{"compound": "CdZn3O4", "space_group": "Cm, no. 8", "method": "PET-OMAD-S (machine-learned potential)", "lowest optical phonon at the zone centre (negative if imaginary) [cm⁻¹]": 57.69, "mean linear thermal expansion coefficient at 300 K [10⁻⁶/K]": 2.738, "mean Grüneisen parameter at 300 K": 0.396, "heat capacity at constant pressure at 300 K [J/(mol K)]": 164.80, "entropy at 298.15 K [J/(mol K)]": 199.12}
{"compound": "La2Si6O15", "space_group": "R-3c", "method": "a learned potential, harmonic, at constant volume, on a structure that the potential relaxed and DFT didn't", "harmonic heat capacity at 298 K by a learned potential [J/(mol K)]": 363}
{"compound": "InTe-II", "method": "DFT-PBEsol", "mean linear thermal expansion coefficient at 300 K [10⁻⁶/K]": 19.93, "mean Grüneisen parameter at 300 K": 2.053, "heat capacity at constant pressure at 300 K [J/(mol K)]": 51.62, "entropy at 298.15 K [J/(mol K)]": 99.88, "experiment": "InTe (I4/mcm): heat capacity 50.68 J/(mol K) (298.15 K, adiabatic calorimetry), standard entropy 105.7 J/(mol K) (298 K)"}
{"compound": "Ba4Bi3", "space_group": "I-43d", "method": "PBEsol, quasi-harmonic to first order, at constant pressure, with the electrons' part, if any", "heat capacity at constant pressure at 300 K by PBEsol [J/(mol K)]": 181.3}
{"compound": "Rb", "space_group": "Im-3m", "method": "DFT (LDA)", "remark": "doubtful", "mean linear thermal expansion coefficient at 300 K [10⁻⁶/K]": 64.45, "mean Grüneisen parameter at 300 K": 1.284, "heat capacity at constant pressure at 300 K [J/(mol K)]": 27.40, "entropy at 298.15 K [J/(mol K)]": 73.02, "experiment": "linear thermal expansion coefficient 90 10⁻⁶/K (body-centered cubic), Grüneisen parameter 1.48 (bcc), heat capacity 31 J/(mol K) (bcc), standard entropy 76.78 J/(mol K) (298.15 K)"}
{"compound": "FeSi-type OsSi", "space_group": "P213", "method": "PET-OMAD-S (machine-learned potential)", "lowest optical phonon at the zone centre (negative if imaginary) [cm⁻¹]": 105.8, "mean linear thermal expansion coefficient at 300 K [10⁻⁶/K]": 4.433, "mean Grüneisen parameter at 300 K": 0.984, "heat capacity at constant pressure at 300 K [J/(mol K)]": 43.70, "entropy at 298.15 K [J/(mol K)]": 52.42}
{"compound": "Mo2Tc3Au3Zn4", "space_group": "P4/mmm", "method": "a learned potential, harmonic, at constant volume, on a structure that the potential relaxed and DFT didn't", "harmonic heat capacity at 298 K by a learned potential [J/(mol K)]": 286}
{"compound": "Li2AuSn", "space_group": "F-43m, no. 216", "system": "pressurized to 8 GPa", "method": "PET-OMAD-S (machine-learned potential)", "lowest optical phonon at the zone centre (negative if imaginary) [cm⁻¹]": 148.5, "mean linear thermal expansion coefficient at 300 K [10⁻⁶/K]": 13.27, "mean Grüneisen parameter at 300 K": 1.651, "heat capacity at constant pressure at 300 K [J/(mol K)]": 89.72, "entropy at 298.15 K [J/(mol K)]": 120.64}
{"compound": "Be", "space_group": "P63/mmc", "system": "at 6 GPa", "method": "DFT-PBEsol", "lowest optical phonon at the zone centre (negative if imaginary) [cm⁻¹]": 485.6, "mean linear thermal expansion coefficient at 300 K [10⁻⁶/K]": 8.341, "thermal expansion coefficient across the c axis at 300 K [10⁻⁶/K]": 9.212, "thermal expansion coefficient along the c axis at 300 K [10⁻⁶/K]": 6.597, "mean Grüneisen parameter at 300 K": 1.097, "heat capacity at constant pressure at 300 K [J/(mol K)]": 14.92, "experiment": "Be (P63/mmc) at ambient pressure: linear thermal expansion coefficient 12.3 10⁻⁶/K (273 to 373 K), linear thermal expansion coefficient 11 10⁻⁶/K (along c, 291 to 593 K, X-ray diffraction), Grüneisen parameter 1.2; Be (hcp, P63/mmc) at ambient pressure: linear thermal expansion coefficient 12.3 10⁻⁶/K (in the basal plane, 293 K); Be (α, P63/mmc) at ambient pressure: heat capacity 16.4 J/(mol K)"}
{"compound": "LiTlHgSe2", "space_group": "I-4m2, no. 119", "system": "element: Tl", "method": "a learned potential, harmonic, on a structure that the potential relaxed and DFT didn't", "ratio of the lowest phonon gap's upper edge to its lower (1 if there is no gap) by a learned potential": 1.3, "zero-point energy by a learned potential [meV per atom]": 23.4, "vibrational entropy at 298 K by a learned potential [J/(mol K)]": 234.5, "mean frequency of Tl's vibrations by a learned potential [cm⁻¹]": 31, "root-mean-square displacement of Tl along one axis at 298 K by a learned potential [Å]": 0.225}
{"compound": "rock-salt ScSe", "space_group": "Fm-3m", "method": "PET-OMAD-S (machine-learned potential)", "mean linear thermal expansion coefficient at 300 K [10⁻⁶/K]": 10.31, "mean Grüneisen parameter at 300 K": 1.491, "heat capacity at constant pressure at 300 K [J/(mol K)]": 47.56, "entropy at 298.15 K [J/(mol K)]": 64.04}
{"compound": "InAlP2", "space_group": "P3m1, no. 156", "method": "PET-OMAD-S (machine-learned potential)", "entropy at 298.15 K [J/(mol K)]": 109.16}
{"compound": "ZrTi2Mo2", "space_group": "I4/mmm, no. 139", "method": "a learned potential, harmonic, at constant volume, on a structure that the potential relaxed and DFT didn't", "harmonic heat capacity at 298 K by a learned potential [J/(mol K)]": 118.5}
{"compound": "AlB2-type HfB2", "system": "pressurized to 5 GPa", "method": "PET-OMAD-S (machine-learned potential)", "lowest optical phonon at the zone centre (negative if imaginary) [cm⁻¹]": 429.6, "mean linear thermal expansion coefficient at 300 K [10⁻⁶/K]": 5.663, "thermal expansion coefficient across the c axis at 300 K [10⁻⁶/K]": 3.953, "thermal expansion coefficient along the c axis at 300 K [10⁻⁶/K]": 9.083, "mean Grüneisen parameter at 300 K": 1.418, "heat capacity at constant pressure at 300 K [J/(mol K)]": 49.77, "experiment": "HfB2 (P6/mmm) at ambient pressure: linear thermal expansion coefficient 6.39 10⁻⁶/K (polycrystal, in the basal plane, 298 to 1023 K, high-temperature X-ray diffraction), linear thermal expansion coefficient 6.81 10⁻⁶/K (along c, 300 to 1000 K, X-ray diffraction), heat capacity 11.89 cal/(mol K) (293 K); HfB2 (hexagonal, P6/mmm) at ambient pressure: linear thermal expansion coefficient 5.3 10⁻⁶/K (ceramic, 293 to 1273 K)"}
{"compound": "LuAgTe2", "space_group": "P-3m1, no. 164", "method": "r2SCAN+rVV10, harmonic", "ratio of the lowest phonon gap's upper edge to its lower (1 if there is no gap) by r2SCAN": 1, "zero-point energy by r2SCAN [meV per atom]": 16.6, "vibrational entropy at 298 K by r2SCAN [J/(mol K)]": 194.0}
{"compound": "hexagonal Na3Sb", "space_group": "P6_3/mmc, no. 194", "method": "DFT-PBEsol", "entropy at 298.15 K [J/(mol K)]": 170.92, "experiment": "standard entropy 176.2 J/(mol K) (298 K)"}
{"compound": "Sc2InAl", "space_group": "Fm-3m, no. 225", "method": "PET-OMat, harmonic, at constant volume, on a structure that the potential relaxed and DFT didn't", "harmonic heat capacity at 298 K by a learned potential [J/(mol K)]": 93.6}
{"compound": "MnMo2O7", "space_group": "R-3, no. 148", "method": "PET-OMat, quasi-harmonic to first order, at constant pressure (on a structure that the potential relaxed and DFT didn't)", "heat capacity at constant pressure at 300 K by a learned potential [J/(mol K)]": 196}
{"compound": "Ba4Fe3O7", "space_group": "Immm, no. 71", "system": "element: Fe", "method": "PET-OMat, harmonic (on a structure that the potential relaxed and DFT didn't)", "ratio of the lowest phonon gap's upper edge to its lower (1 if there is no gap) by a learned potential": 1, "zero-point energy by a learned potential [meV per atom]": 40.4, "vibrational entropy at 298 K by a learned potential [J/(mol K)]": 407, "harmonic heat capacity at 298 K by a learned potential [J/(mol K)]": 314, "mean frequency of Fe's vibrations by a learned potential [cm⁻¹]": 199, "root-mean-square displacement of Fe along one axis at 298 K by a learned potential [Å]": 0.080}
{"compound": "KSnAs", "space_group": "P6_3mc, no. 186", "method": "PET-OMAD-S (machine-learned potential)", "lowest optical phonon at the zone centre (negative if imaginary) [cm⁻¹]": 36.47, "mean linear thermal expansion coefficient at 300 K [10⁻⁶/K]": 14.33, "thermal expansion coefficient across the c axis at 300 K [10⁻⁶/K]": 5.335, "thermal expansion coefficient along the c axis at 300 K [10⁻⁶/K]": 32.33, "mean Grüneisen parameter at 300 K": 0.866, "heat capacity at constant pressure at 300 K [J/(mol K)]": 73.38}
{"compound": "InGaN2", "space_group": "R3m, no. 160", "method": "DFT-PBEsol", "entropy at 298.15 K [J/(mol K)]": 78.84}
{"compound": "CaPt", "space_group": "Pm-3m, no. 221", "method": "PBEsol, harmonic, at constant volume", "harmonic heat capacity at 298 K by PBEsol [J/(mol K)]": 47.8}
{"compound": "KGaAl", "space_group": "P4/nmm", "method": "PBEsol, harmonic", "ratio of the lowest phonon gap's upper edge to its lower (1 if there is no gap) by PBEsol": 1.11, "zero-point energy by PBEsol [meV per atom]": 25.7, "vibrational entropy at 298 K by PBEsol [J/(mol K)]": 116.4}
{"compound": "C", "space_group": "Fd-3m", "method": "DFT (LDA)", "mean linear thermal expansion coefficient at 300 K [10⁻⁶/K]": 0.991, "mean Grüneisen parameter at 300 K": 0.749, "heat capacity at constant pressure at 300 K [J/(mol K)]": 6.118, "entropy at 298.15 K [J/(mol K)]": 2.262, "experiment": "linear thermal expansion coefficient 1 10⁻⁶/K (diamond, 300 K, type IIa), Grüneisen parameter 1.1 (diamond, 298 K, from expansion), heat capacity 6.11 J/(mol K) (diamond, 300 K, type IIa), standard entropy 0.568 cal/(mol K) (diamond, 298 K)"}